| formula | symmetry | system | method | γ [mJ/(mol K²)] | measured |
|---|---|---|---|---|---|
| Hf2ZrNi4Si4 | Immm | - | PBEsol+DMFT | 5.06 | - |
| Ni2Se3 | R-3m | at the lattice parameters of Pd2Se3 | PBEsol+DMFT | 8.920 | - |
| CoInGe | P4/nmm | - | PBEsol+DMFT | 10.371 | - |
| Ir4Mn | C2/m | at 8 GPa | PBEsol+DMFT | 29.620 | - |
| ScCo2ZnGe2 | P-3m1 | - | PBEsol+DMFT | 10.254 | - |
| CoNi4 | Immm | - | PBEsol+DMFT | 110.50 | - |
| Hf2MoC2N | Imm2 | - | PBEsol+DMFT | 6.360 | - |
| nickel monosilicide (NiSi) | C2/m | - | PBEsol+DMFT | 1.950 | NiSi (Pnma): Sommerfeld coefficient 1.73 mJ/(mol K²) |
| LaScRhSi2 | I-4m2 | - | PBEsol+DMFT | 6.985 | - |
| WV2Re2Al | Imm2 | 1/1 SL | PBEsol+DMFT | 10.002 | - |
| GdPd2In | Immm | - | PBEsol+DMFT | 5.248 | - |
| TiNbSe4 | P-3m1 | - | PBEsol+DMFT | 8.160 | - |
| VTaCO | P-6m2 | - | PBEsol+DMFT | 9.980 | - |
| Ba2RhAu | R3m | - | PBEsol+DMFT | 5.220 | - |
| Co3Pd2 | P-3m1 | - | PBEsol+DMFT | 81.25 | - |
| ZrMo2SiC4 | P3m1 | - | PBEsol+DMFT | 6.792 | - |
| W2TaNbC4 | Pmmm | on the lattice of Ti2TaNbC4 | PBEsol+DMFT | 7.680 | - |
| RuCo2NiAl4 | P4/mmm | - | PBEsol+DMFT | 14.416 | - |
| TaRuFe2 | P4/mmm | - | PBEsol+DMFT | 35.020 | - |
| beta-cobalt aluminide (CoAl) | - | +3.6% shear deformation between [110] and [001] | PBEsol+DMFT | 2.156 | - |
| Co | P4132 | -4.5% biaxial strain in the (110) plane | PBEsol+DMFT | 14.85 | unstrained Co (P63/mmc): Sommerfeld coefficient 4.73 mJ/(mol K²) (low-temperature specific heat) |
| TaNbS4 | C2/m | - | PBEsol+DMFT | 11.070 | - |
| vanadium (V) | Im-3m | - | PBEsol+DMFT | 5.606 | Sommerfeld coefficient 9.26 mJ/(mol K²) (low-temperature calorimetry) |
| Pd6SbTe2 | I4mm | - | PBEsol+DMFT | 9.018 | - |
| ZrTi2N3 | I4/mmm | - | PBEsol+DMFT | 6.582 | - |
| TiAlO3 | R-3 | +1% equibiaxial strain in (0001), other strain components zero | PBEsol+DMFT | 25.390 | - |
| ZrIr2Ni | P4/mmm | - | PBEsol+DMFT | 9.024 | - |
| Ni4In5 | I4/mmm | - | PBEsol+DMFT | 16.137 | - |
| Ti4Fe5Al (1 1 0) | P4/mmm | 4.1 Å thick film | PBEsol+DMFT | 100.6 | - |
| MnAl6Ge2 | P-62m | at the lattice parameters of MnAl6Sn2 | PBEsol+DMFT | 26.514 | - |
| Ni2AuZn (1 0 0) | Pmmn | 6.4 Å thick film | PBEsol+DMFT | 23.412 | - |
| IrNi2Cu2 | Imm2 | - | PBEsol+DMFT | 26.680 | - |